Measurements on ZnTiO3 (R-3) find a formation enthalpy of -309.1 kcal/mol (298 K). With r2SCAN, we obtain for LiNbO3-type ZnTiO3 (R3c) a formation energy of -2.6 eV/atom. With RPA@r²SCAN, we obtain for WPtNi (I4mm) a formation energy of -0.1 eV/atom. With r2SCAN, we obtain for BaTe2O7 (P2/c, No. 13) a formation energy of -1.6 eV/atom. Measurements on GdPd3 (Pm-3m) find a formation enthalpy of -319 kJ/mol, or -0.826 eV/atom (powder, direct synthesis calorimetry). Calculations on GdPd3 (Pm-3m, No. 221) with vdW-DF2 yield a formation energy of -0.9 eV/atom. Calculations on Hf3TaSe6Te2 (P2/m, No. 10) with HSE06 (remark: doubtful: it includes the strain energy of another functional's geometry) yield a formation energy of -1.2 eV/atom. With r2SCAN, we obtain for Sr2CaWN4 (Pmn2_1, No. 31) a formation energy of -1.2 eV/atom. Calculations on AlTiO3 (P1, No. 1) with r²SCAN+U yield a formation energy of -3.2 eV/atom. Calculations on Zn3In2S6 (P3m1, No. 156) with r²SCAN+D3 yield a formation energy of -0.8 eV/atom. With PET-MAD-S 1.6 (machine-learned potential), we obtain for YNbGa (P4/nmm, No. 129) a formation energy of -0.5 eV/atom. Calculations on Mn2CoNi4Cu (I4/mmm) with r2SCAN yield a formation energy of -0.1 eV/atom. With r2SCAN, we obtain for Hf3Ti2Ir3 (P63/mcm) a formation energy of -0.9 eV/atom. With optPBE-vdW, we obtain for Ba3SrH6Br2 (Cm, No. 8) a formation energy of -1.1 eV/atom. With r2SCAN, we obtain for Zr2TiNi3PdAs4 (Pm, No. 6) a formation energy of -0.8 eV/atom. In the lab, Fe3Al2Si3O12 (Ia-3d) shows a formation enthalpy of -5276 kJ/mol (almandine, 298 K). With HSE06, we obtain for almandine (Fe3Al2Si3O12) a formation energy of -2.6 eV/atom. With r2SCAN, we obtain for Ca2MgAu (P4/mmm, No. 123) a formation energy of -0.5 eV/atom. With r2SCAN, we obtain for Al5P2AsSb2 (R3m, No. 160) a formation energy of -0.5 eV/atom. With r²SCAN+rVV10, we obtain for CsAgPdCl6 (P312, No. 149) a formation energy of -1.0 eV/atom. With r2SCAN, we obtain for LaPdAl3 (I-4m2) a formation energy of -0.7 eV/atom. With r²SCAN+rVV10, we obtain for ScSiTe (P4/nmm, No. 129) a formation energy of -0.8 eV/atom. Calculations on CaZnS2 (P3m1, No. 156) with r2SCAN yield a formation energy of -1.6 eV/atom. With r²SCAN+D4, we obtain for SbSBr (antimony sulfobromide) (Pnma, No. 62) a formation energy of -0.5 eV/atom. Calculations on Y2SiSe (R-3m) with optB88-vdW yield a formation energy of -1.4 eV/atom. Calculations on Na3Tl3CrBr8 (C2/m, No. 12) with r²SCAN+U+rVV10 yield a formation energy of -1.3 eV/atom. With r²SCAN+rVV10, we obtain for Ca4GeBr5 (C2/m, No. 12) a formation energy of -1.9 eV/atom.